1. FePd2Ag in R3m: r2SCAN Fe magnetic moment 3.31 μ_B
2. Li2SrPuCl8 in P-1: r2SCAN+U Pu magnetic moment 3.85 μ_B
3. LiAgPuBr6 in P-31c: r2SCAN+U Pu magnetic moment 4.08 μ_B, Br magnetic moment -0.04 μ_B
4. TiNi6Pd in P4/mmm: r2SCAN Ti magnetic moment -0.22 μ_B, Pd magnetic moment 0.12 μ_B
5. KCoVCl6 in C2: r2SCAN+U+rVV10 Co magnetic moment 2.67 μ_B, V magnetic moment -1.75 μ_B
6. V2ReRu in P4/mmm: r2SCAN V magnetic moment 0.43 μ_B, Re magnetic moment -0.19 μ_B, Ru magnetic moment -0.08 μ_B
7. Ba2AmTeO6 in R-3: r2SCAN Am magnetic moment 5.33 μ_B
8. CrRu2Zn in P4/mmm: r2SCAN Cr magnetic moment 1.58 μ_B, Ru magnetic moment -0.36 μ_B
9. Fr4AmO4 in C2/m: r2SCAN+rVV10 Am magnetic moment 4.61 μ_B
10. CaY2Ga2 in P4/mbm: r2SCAN Ca magnetic moment 0.09 μ_B, Y magnetic moment 0.11 μ_B
11. Sr4BiSbN in Cmcm: r2SCAN+rVV10 N magnetic moment 0.21 μ_B
12. Sc5CoZn4 in P4/mmm: r2SCAN Co magnetic moment 1.43 μ_B
13. Li2Y2PaSe6 in C2/m: r2SCAN+rVV10 Pa magnetic moment 0.95 μ_B
14. CuCdCl4·4H2O in P-1: r2SCAN+U+rVV10 Cu magnetic moment 0.70 μ_B
15. Ti2CrIr in P4/mmm: r2SCAN Ti magnetic moment -0.32 μ_B, Cr magnetic moment 1.57 μ_B, Ir magnetic moment 0.03 μ_B
16. Ca3AlO in Pm-3m: r2SCAN Al magnetic moment 0.20 μ_B
17. Ni4Al in I4/m: r2SCAN Ni magnetic moment 0.43 μ_B
18. Cs3CeTh2Se6 in C2/m: r2SCAN+rVV10 Ce magnetic moment 1.13 μ_B, Th magnetic moment 0.07 μ_B
19. Mn2Pd5Ga in Pbam: r2SCAN Mn magnetic moment 4.18 μ_B, Ga magnetic moment -0.04 μ_B
20. Ti3Fe2Ni in P4/mmm: r2SCAN Fe magnetic moment 1.54 μ_B, Ni magnetic moment 0.24 μ_B
21. C24H38N4NiO4P2S4 in P-1: r2SCAN+rVV10 Ni magnetic moment 1.48 μ_B
22. MnPd5 in P-62m: r2SCAN Mn magnetic moment 4.23 μ_B
23. MnFeCoAl in F-43m: r2SCAN Mn magnetic moment 3.19 μ_B, Fe magnetic moment -1.58 μ_B, Co magnetic moment 1.43 μ_B [observed: MnFeCoAl (alloy, F-43m): ordered moment 0.77 μB (for Co, 295 K, XMCD sum rules)]
24. Sc5HfZn6 in Cmmm: r2SCAN Hf magnetic moment 0.26 μ_B
25. Ti6SnBi in Pm-3: r2SCAN Ti magnetic moment 0.72 μ_B, Sn magnetic moment -0.06 μ_B, Bi magnetic moment -0.04 μ_B
26. Nb2(PO4)3 in Pbcn: r2SCAN Nb magnetic moment 0.25 μ_B
27. RhH in Fm-3m: r2SCAN Rh magnetic moment 0.63 μ_B
28. LaY6Sc2 in P-62m: r2SCAN La magnetic moment 0.42 μ_B, Sc magnetic moment 0.31 μ_B
29. Ag2PbAuCl8 in P2/m: r2SCAN+rVV10 Ag magnetic moment 0.20 μ_B, Au magnetic moment 0.05 μ_B
30. Cs2LiCrS4 in Fddd: r2SCAN+rVV10 Cr magnetic moment 1.09 μ_B, S magnetic moment -0.04 μ_B
31. TlPu2Cl6 in P-31m: r2SCAN+rVV10 Pu magnetic moment 5.10 μ_B
32. CeBiFe2O6 in Pc: r2SCAN+U Ce magnetic moment 0.94 μ_B